Computed values

compound & space group & system & method & remark & result & lab value \\
\hline
Sc2Zr3C4 & C2/m & (001) surface, 14.1 Å film & DFT-r2SCAN & - & work function 2.50 eV & - \\
LiSi & I41/a & - & DFT-r2SCAN & - & bulk modulus 56 GPa & - \\
BaRuAs & P4/nmm, No. 129 & - & r2SCAN+D3(BJ) & - & mean atomic volume 28.4 Å³/atom & - \\
monoclinic CuO & C2/c & temperature: 300, grain: 50 & Boltzmann equation in r2SCAN+U & - & mean relative phonon linewidth at 300 K (BTE, r2SCAN+U) 0.77 %; wave-like tunneling fraction of the lattice thermal conductivity at 300 K from the Boltzmann transport equation with r2SCAN+U 0.38 % & - \\
ScRu2 & P63/mmc & - & DFT-r2SCAN & - & thermal pressure coefficient along the a axis at 300 K 5.8 MPa/K; thermal pressure coefficient along the b axis at 300 K 5.8 MPa/K; thermal pressure slope ∂P$_{th}$/∂T along c at 300 K 3.3 MPa/K & - \\
AgMnPuO6 & P-31c & - & r2SCAN+U & - & per-atom electron population of the occupied Pu(5f) states 4.7; mean energy of the filled plutonium 5f states measured from the valence band edge -3.04 eV; per-atom electron population of the occupied O(2p) states 4.6; mean energy of the filled oxygen 2p states measured from the valence band edge -3.83 eV & - \\
Ca5In2Sb6 & Pbam & - & r2SCAN+rVV10 shifted to the HSE06 gap & - & index of refraction for a-polarized light (589 nm) 4.26; refractive index n along [010] at λ = 589 nm 4.32; n$_{c}$(589 nm) 4.11 & - \\
CuSnO3 & Ibca & - & r2SCAN+U & - & bulk modulus 173 GPa & - \\
chalcopyrite BeSiN2 & I-42d & interstitial H & r2SCAN with HSE06 band edges & - & trap level E$_{t}$ − E$_{v}$ (-/+) 3.75 eV; trap depth E$_{c}$ − E$_{t}$ (-/+) 1.12 eV & - \\
MgHg$_{2}$Zn$_{2}$Te$_{5}$ & Imm2, No. 44 & - & DFT-HSE06 & - & lowest optical phonon frequency at Γ (imaginary shown as negative) 21.69 cm^-1 & - \\
PtO2 & R-3m & - & HSE06+BSE & - & E$_{X}$ (lowest bright state) 3.478 eV; refractive index at 589 nm including excitonic effects 2.889 & - \\
Au$_{3}$InAl & P2$_{1}$/m, No. 11 & - & DFT-r2SCAN & - & unscreened Drude plasma energy 6.75 eV; minimum principal-axis bare plasma energy ħω_p,min 6.35 eV; −ε′/ε″ (633 nm) 1.2; absorptance averaged over the solar spectrum in the opaque limit 20 %; daylight transmittance of a 10 nm film 21 %; width of the hyperbolic region 0.00 eV & - \\
BiInS$_{3}$ & Pnma, No. 62 & In vacancy (V$_\text{In}$) & DFT-HSE06 & further charges may be stable & trap level E$_{t}$ − E$_{v}$ (+/3+) 0.77 eV; trap depth E$_{c}$ − E$_{t}$ (+/3+) 1.40 eV; trap level E$_{t}$ − E$_{v}$ (3-/+) 1.42 eV; trap depth E$_{c}$ − E$_{t}$ (3-/+) 0.76 eV & - \\
YCuHfS4 & Imma & on the lattice of ScCuHfS4 & PBE0+SOC & - & calculated energy band gap 1.40 eV & - \\
Ba10N5ClF4 & R-3m & - & DFT-r2SCAN & - & V$_{zz}$ at the Cl nucleus 1.83 ×10²¹ V/m²; EFG asymmetry (Cl) 0.00; magnitude of the Cl quadrupole coupling constant 3.62 MHz; highest nuclear quadrupole resonance frequency of chlorine 1.81 MHz & - \\
VRhPdCu & P4mm, No. 99 & - & DFT-r2SCAN & - & V$_{zz}$ at the Pd nucleus -3.73 ×10²¹ V/m²; EFG asymmetry (Pd) 0.00; magnitude of the Pd quadrupole coupling constant 59.5 MHz; highest nuclear quadrupole resonance frequency of palladium 17.9 MHz; V$_{zz}$ at the Cu nucleus 2.44 ×10²¹ V/m²; EFG asymmetry (Cu) 0.00 & - \\
L21 Cu$_{2}$ZrIn & - & - & DFT-r2SCAN & - & ħΩ_p 5.2 eV; root-mean-square Fermi velocity 0.73 ×10⁶ m/s; ħω_ln 13 meV; coupling-weighted RMS phonon energy 15 meV; EPC constant λ × second moment of the phonon energy ⟨ω²⟩ 74 meV²; phonon energy ħω where cumulative λ(ω) reaches λ/2 12 meV & - \\
Sc$_{5}$Co$_{2}$Ag & I4/mcm, No. 140 & - & DFT-r2SCAN & - & saturation magnetisation μ_0M_s 0.021 T; P(E$_{F}$) -7 % & - \\
In$_{7}$SnBi$_{5}$ & Cm, No. 8 & - & r2SCAN+rVV10 & - & total DOS at the Fermi energy calculated with SOC 0.45 per eV per atom & - \\
ScFeB$_{2}$ & Pnma, No. 62 & spin-unpolarized & DFT-r2SCAN & - & formation energy -0.56 eV per atom & - \\
CoZr$_{6}$Cl$_{15}$ & Im-3m, No. 229 & - & r2SCAN with spin–orbit coupling & - & valence-band split-off energy 0.004 eV; valence-band spin-splitting energy 0.00 meV; valence-band spin-splitting coefficient α 0.00 eV Å; split-off gap in the conduction band 0.018 eV; spin splitting of the conduction band 0.00 meV & - \\
73.4SiO$_{2}$–15.2Al$_{2}$O$_{3}$–11.4Y$_{2}$O$_{3}$ glass (mol%) & - & - & a learned potential & - & specific mass 2.878 g/cm3; total atomic number density 71.731 atoms/nm³; average cation CN 4.479 & - \\
Ni2SmSi2 & I4/mmm, tetragonal & - & DFT-r2SCAN & - & formation energy -0.86 eV per atom & - \\
EuAuIn$_{2}$ & Cmcm, No. 63 & - & DFT-r2SCAN & - & mean atomic volume 24.5 Å³/atom & volume = 24.37 Å³/atom (diffraction) \\
LiCoGaF6 & P42nm & - & r2SCAN+U & - & net magnetic moment μ 0.00 Bohr magnetons per atom & - \\
Ti$_{2}$Ta$_{2}$Nb$_{5}$ & P-1, No. 2 & - & DFT-r2SCAN & - & bulk modulus 164 GPa & - \\
BaLaCrO$_{4}$ & I4mm, No. 107 & - & r2SCAN+U & - & vibrational free energy F$_{vib}$ at T = 50 K 54 meV/atom; vibrational free energy F$_{vib}$ at T = 100 K 52 meV/atom; vibrational free energy F$_{vib}$ at T = 200 K 40 meV/atom; vibrational free energy F$_{vib}$ at T = 298 K 20 meV/atom; vibrational free energy F$_{vib}$ at T = 600 K -80 meV/atom; vibrational free energy F$_{vib}$ at T = 1000 K -270 meV/atom & - \\
HfGeS & P4/nmm, No. 129 & - & DFT-r2SCAN & - & modulus of rigidity 88 GPa; E-modulus 217 GPa & - \\
SrCu(SO$_{4}$)$_{2}$ & P-1, No. 2 & - & DFT-r2SCAN & - & energy above the hull (EAH) 39 meV/atom; cohesive energy 4.64 eV per atom; volumetric mass density 4.03 g/cm3 & - \\
Ca$_{2}$YW$_{2}$O$_{8}$(AsO$_{4}$) & I4$_{1}$/a, No. 88 & 300 K & DFT-r2SCAN & - & 50% quantile of the κ$_{L}$-weighted phonon frequency distribution 58 cm^-1; 90% quantile of the κ$_{L}$-weighted phonon frequency distribution 252 cm^-1 & - \\
Pd3P on 6H-SiC(0001) & - & - & r2SCAN with HSE06 band edges & this method failed its lab check & E$_{c}$ − E$_{F}$ at the interface 1.25 eV; E$_{F}$ − E$_{v}$ at the interface 1.66 eV & - \\
LiCu$_{3}$TiS$_{4}$ & P-43m, No. 215 & - & RPBE & - & calculated smallest valence-to-conduction band separation at the same k-point 1.89 eV & - \\